Task: estimate the r2SCAN with HSE06 band edges result for the point defect V_Al in Al2 Ga3 P3 S3 [Pmm2, #25] (under the most favorable growth conditions for the defect).
Answer: formation energy with Fermi level at valence band top (charge -3) 7.54 eV

Task: estimate the r2SCAN+rVV10 result for RuAl (110)/CuInO2 (01-12) (remark: this method failed a lab check: work of separation).
Answer: work of separation 1.97 J/m²

Q: What does r2SCAN+U give for Cu2 Li14 O48 Os7 Ta9 [R3, #146]?
A: The formation energy is -2.30 eV/atom.

Q: What does r2SCAN+rVV10 give for Cl1 H2 Lu1 O2 [P21/m, #11]?
A: The field gradient Vzz (Lu) is 16.0 ×10²¹ V/m², the field gradient's asymmetry (Lu) is 0.04, the quadrupole coupling size (Lu) is 1348 MHz, the highest NQR line (Lu) is 289 MHz, the field gradient Vzz (Cl) is -5.50 ×10²¹ V/m² and the field gradient's asymmetry (Cl) is 0.52.

Q: What does DFT-r2SCAN give for Al1 Mg1 Rh2 [Fm-3m, #225]?
A: The colour CIELAB (L*) is 78, the colour CIELAB (a*) is -1, the colour CIELAB (b*) is 5 and the colour CIELAB (C*) is 5.

Q: What does r2SCAN+rVV10 give for melt-quenched amorphous B-Si-C (36 at.% Si and 6 at.% C, balance B, 2.074 g/cc) (remark: a learned potential made the glass)?
A: The harmonic heat capacity (100 K) is 0.262 J/(g K), the harmonic heat capacity (150 K) is 0.473 J/(g K), the harmonic heat capacity (200 K) is 0.658 J/(g K), the harmonic heat capacity (250 K) is 0.810 J/(g K), the harmonic heat capacity (300 K) is 0.931 J/(g K) and the harmonic heat capacity (400 K) is 1.10 J/(g K).

Task: estimate the DFT-HSE06 result for Cs2SO4 [Pnma].
Answer: calculated band gap 6.83 eV

Q: What does r2SCAN+rVV10 with HSE06 band edges give for Fm-3m BaO(100) on P4/nmm BaHCl(001)?
A: The valence offset (film less substrate) is 2.21 eV and the conduction offset (film less substrate) is 1.00 eV.

Task: estimate the r2SCAN+rVV10 with HSE06 band edges result for the point defect Se_Br in Br3 In1 K1 [P-3, #147] (on the 6g position, fractional coordinates 0.09, 0.39, 0.12).
Answer: emission width at 300 K (electron capture at charge 0) 0.46 eV

Q: What does DFT-r2SCAN give for ScPd2Cd [Fm-3m]?
A: The interband ε2 (0.5 eV) is 41, the interband ε2 (0.75 eV) is 20, the interband ε2 (1 eV) is 7.7, the interband ε2 (1.25 eV) is 4.1, the interband ε2 (1.5 eV) is 2.9 and the interband ε2 (2 eV) is 7.0.

Q: What does DFT-HSE06 give for the point defect Bi_i in monoclinic Bi2Te2O5(TeO3)2 (remark: further charges may be stable)?
A: The transition level above valence band (+5/+4) is 0.72 eV, the transition level below conduction band (+5/+4) is 3.35 eV, the transition level above valence band (+4/+3) is 0.94 eV, the transition level below conduction band (+4/+3) is 3.13 eV, the transition level above valence band (+3/-1) is 2.34 eV and the transition level below conduction band (+3/-1) is 1.72 eV.

Task: estimate the DFT-r2SCAN result for Ag1 Ca4 Ni1 [C2/c, #15].
Answer: nearest neighbours (Ca–Ni) 2.90 Å and nearest neighbours (Ca–Ag) 3.10 Å

Q: What does DFT-PBEsol give for Ge4 Mn1 Ti7 [C2/m, #12] (ε_biax = +1.6% in the (001) plane)?
A: The density of states within about 0.4 eV of the Fermi level is 0.746 states/eV per atom, the energy relative to the unstrained cell is 8.313 meV/atom and the mean in-plane stress, positive in tension is 5.250 GPa.

Task: estimate the r2SCAN with HSE06 band edges result for the point defect O_i in Hf1 O4 Zr1 [P21, #4].
Answer: zero phonon line (electron capture at charge 0) 3.14 eV and classical barrier to nonradiative capture (electron capture at charge 0) 0.01 eV

Q: What does HSE06 with spin–orbit coupling give for the interface of In0.5Al0.3125Ga0.1875P with In0.1875Al0.1875Ga0.625As, strained to GaAs (001)?
A: The hole barrier from the first layer into the second is -0.635 eV, the calculated first layer's gap is 2.198 eV and the calculated second layer's gap is 1.336 eV.

Q: What does r2SCAN+rVV10 give for Rb3Pb2Br2Cl5 [I4/mmm]?
A: The formation energy is -1.73 eV/atom.

Q: What does DFT-r2SCAN give for K3 Np1 S6 V2 [C2/m, #12]?
A: The magnetisation is 0.34 T and the spin polarisation at Fermi level is 100 %.

Q: What does DFT-PBEsol give for YMg2SbO6 [R3]?
A: The lowest optical phonon at the zone centre (negative if imaginary) is 171.2 cm⁻¹, the mean electronic relative permittivity is 3.874, the long-wavelength refractive index (mean over directions) is 1.968 and the birefringence (extraordinary less ordinary index) is -0.028.

Q: What does DFT-r2SCAN give for Cd2 Ge1 Se2 Sn2 Te3 [R3m, #160]?
A: The calculated least direct gap is 1.04 eV and the calculated band gap with spin-orbit coupling is 0.85 eV.

Task: estimate the DFT-r2SCAN result for HfN [P63/mmc].
Answer: volume 11.6 Å³/atom
Experiment gives HfN (Fm-3m) a volume of 11.53 Å³/atom (diffraction).

Task: estimate the HSEsol+SOC result for Bi2 P1 Ti6 [P-62m, #189].
Answer: density of states within about 0.2 eV of the Fermi level 0.555 states/eV per atom

Task: estimate the DFT-r2SCAN result for NbNiRhZn [F-43m].
Answer: electrons per atom (filled shells, Zn 3d) 9.9 and band centre from the valence band top (filled shells, Zn 3d) -7.26 eV

Q: What does HISS give for Ga5 P3 Sb2 [R3m, #160] (+1.6% uniaxial deformation along [11-20], cell otherwise fixed)?
A: The calculated band gap is 0.67 eV.

Q: What does DFT (LDA) give for CoPd2PtGe8 [C2]?
A: The density of states within about 0.4 eV of the Fermi level is 0.341 states/eV per atom.